## InGaSeTe (P-6m2, no. 187), -0.5% (0001) biaxial strain
PBE+D3(BJ) results
remark: without LO-TO splitting
top zone-centre optical mode: 279 cm⁻¹

## WRuN (P4/nmm, no. 129)
PBEsol results
atomic volume: 11.3 Å³ per atom

## Ti2CrC3 (P-3m1, no. 164)
r²SCAN results
net magnetization: 0.00 Bohr magnetons per atom

## YScAlN3 (P3m1, no. 156), -3% (0001) biaxial strain
PBEsol results
Debye temperature (elastic): 793.6 K

## Gd2YS4 (P4/mmm)
r²SCAN results
modulus of elasticity in shear: 48 GPa
E-modulus: 121 GPa

## rhombohedral Al4C3 (R-3m), +0.8% uniaxial strain along [0001]
HSE06 results
calculated min. direct gap: 2.945 eV

## TmHg2Zn (Fm-3m)
PBEsol, at 300 K with vibrations results
vibrationally corrected PBEsol equilibrium volume at 300 K: 20.53 Å³ per atom

## TiGeO3 (R-3, no. 148)
r²SCAN results
formation energy: -2.45 eV atom⁻¹

## Lu2NiMnO6 (P21/c, no. 14)
r²SCAN+U results
density ρ: 8.83 g cm⁻³
signed distance to the hull of all other phases (positive above): -13 meV/atom

## W2MoS6 (Cm, no. 8)
HSE06 results
calculated band gap E_g: 1.47 eV

## half-Heusler ScNiSb, -1.2% strain applied along the [001] axis
HSE06 results
calculated band gap E_g: 0.33 eV
experimental value: unstrained ScNiSb (F-43m): band gap = 0.38 eV (Arrhenius fit of resistivity)

## spinel CdSc2Se4
r²SCAN, of the electrons alone, at long wavelengths results
refractive index anisotropy (Δn): 0.000
refraction index: 2.761